DFT results

InPt2Ba [P6_3/mmc], Sr_Ba, 1 in 8 by HISS (remark: doubtful) => density of states within about 0.4 eV of the Fermi level 0.303 states/eV per atom
ReNa4N3 [Cc] by HSE => calculated least direct gap 3.80 eV, calculated band gap with spin-orbit coupling 3.62 eV, calculated least direct gap with spin-orbit coupling 3.69 eV
CaSrN4 [C2] by r²SCAN => net moment 0.00 μB per atom
YRhF6 [R-3] by r²SCAN => rms displacement along one axis at 0 K (Y) 0.040 Å, rms displacement along one axis at 0 K (Rh) 0.035 Å, rms displacement along one axis at 0 K (F) 0.067 Å
gamma-InSe [R3m], O on Se's site, site 3a at 0 0 0.49, in the growth that favours it most by r²SCAN+rVV10 with HSE06 band edges => formation energy with Fermi level at valence band top (charge 0) 0.88 eV, formation energy with Fermi level at valence band top (charge -1) 2.64 eV
Pd2La2SbP [P-6m2] by r²SCAN => calculated band gap 0.00 eV
NaH4PO8S [P2_1], (101) facet, outermost layer Na, subsurface H, from the bulk band edges by HSE => surface electron affinity 1.03 eV
ZnMgTe2 [Pmc2_1], +2.4% biaxial strain in the (100) plane by OFR2 => volume 31.2 Å³ per atom
SnCuNa3Se4 [P2_1/c] by r²SCAN+rVV10 => elastic constant (C46) 1.3 GPa
beta-Sn by r²SCAN => resistivity at 300 K 11.0 μΩ cm [experiment: resistivity = 11 μΩ cm (white, 298 K)]
PdRhLa2As2O2 [P-4m2] by r²SCAN => energy of formation -2.10 eV per atom
PdTi4Si [P4/mcc] by r²SCAN => interband ε2 (3 eV) 16, interband ε2 (5 eV) 8.1
ZnMg6Sr2 [C2/m] by r²SCAN => colour CIELAB (L*) 88, colour CIELAB (a*) 1, colour CIELAB (b*) 3, colour CIELAB (C*) 3
NpNaCl5 [C2/c] by HSE => calculated least direct gap 3.24 eV
LuLaO3 [Pnma] by r²SCAN => nearest neighbours (Lu–O) 2.20 Å, nearest neighbours (La–O) 2.37 Å
La6Rh3Cu [P21/m] by r²SCAN => mean Bader charge (La) 1.15 e, mean Bader charge (Rh) -1.85 e, mean Bader charge (Cu) -1.35 e
AlRu [P2_13] by PBEsol+DMFT => calculated band gap 0.00 eV [experiment: AlRu (Pm-3m): band gap = 0 eV (metallic, no gap)]
skutterudite CoAs3 [Im-3], p-type carriers by r²SCAN with spin–orbit coupling (remark: The undoped crystal's own electrons and holes change the coefficient by 10 μV/K or more up to 10¹⁹ per cm³ at 600 K and up to 10¹⁹ at 900 K, and the second set's often at heavier doping and lower temperature too. Those values hang on the gap, and on giving electrons and holes the same relaxation time. r2SCAN usually makes a gap too narrow. HSE06 gives these bands a gap of 0.58 eV) => Seebeck coefficient at 300 K (doping 1e+18 per cm³) 160 μV/K, Seebeck coefficient at 300 K (doping 1e+19 per cm³) 65 μV/K, Seebeck coefficient at 300 K (doping 1e+20 per cm³) 27 μV/K
PdCoSb4 [P2/m] by r²SCAN => nearest neighbours (Co–Sb) 2.48 Å, nearest neighbours (Pd–Sb) 2.69 Å
BiZnSrF [P4/nmm], +1.5% biaxial strain in the (001) plane, other dimensions held by N12 => energy relative to the unstrained cell 2.786 meV/atom, mean in-plane stress, positive in tension 1.603 GPa
Ru5FeTa2B2 [P4/mbm] by r²SCAN => volume 12.7 Å³ per atom
ReCs2Cl4F2 [C2/m] by HSE => calculated band gap 3.00 eV
CuSbTe [Pmn2_1], on the lattice of NiSbTe by N12 => density of states within about 0.2 eV of the Fermi level 0.387 states/eV per atom
Cd3HgTe4 [P-43m] by r²SCAN and r²SCAN+rVV10 (remark: signs depend on the cell's orientation) => electrons' part of the Pockels coefficient (r41) -7.24 pm/V
Tl3Re2OCl10 [I4/mmm] by HSE => calculated least direct gap 1.25 eV
KBaCuH4 [P21/m] by r²SCAN => mean Bader basin volume (K) 25.4 Å³, mean Bader basin volume (Ba) 28.1 Å³, mean Bader basin volume (Cu) 17.8 Å³, mean Bader basin volume (H) 13.9 Å³
Rh6CaGe3Si [P-6m2] by r²SCAN => absorption of a small sphere in water (400 to 700 nm) 15 μm²/μm³, absorption of a small sphere in water (700 to 1350 nm) 4.6 μm²/μm³
Cu3NiCa2 [P6_3/mmc] by r²SCAN => unscreened plasma energy of free electrons 4.17 eV, least unscreened plasma energy over polarisations 3.95 eV, lowest plasmon 8.22 eV, plasmonic quality −ε1/ε2 at 633 nm 0.65, sunlight absorbed by an opaque piece 34 %, daylight through a 10 nm film 36 %
CuBiCsF6 [P1] by r²SCAN => calculated least direct gap 1.94 eV, calculated band gap with spin-orbit coupling 1.89 eV
MgBaO2 [P3_121] by r²SCAN => energy above hull 55 meV/atom, cohesive energy 5.17 eV/atom, density 4.74 g/cm³
CdInPS [R3m] by r²SCAN+rVV10 => mean phonon frequency (Cd) 97 cm-1, mean phonon frequency (In) 123 cm-1, mean phonon frequency (P) 295 cm-1, mean phonon frequency (S) 246 cm-1
Bi2B8O15 [P-1], p-type carriers by HSE06 with spin–orbit coupling => Seebeck coefficient at 300 K (doping 1e+18 per cm³) 550 μV/K, Seebeck coefficient at 300 K (doping 1e+19 per cm³) 352 μV/K, Seebeck coefficient at 300 K (doping 1e+20 per cm³) 158 μV/K, Seebeck coefficient at 300 K (doping 1e+21 per cm³) 27 μV/K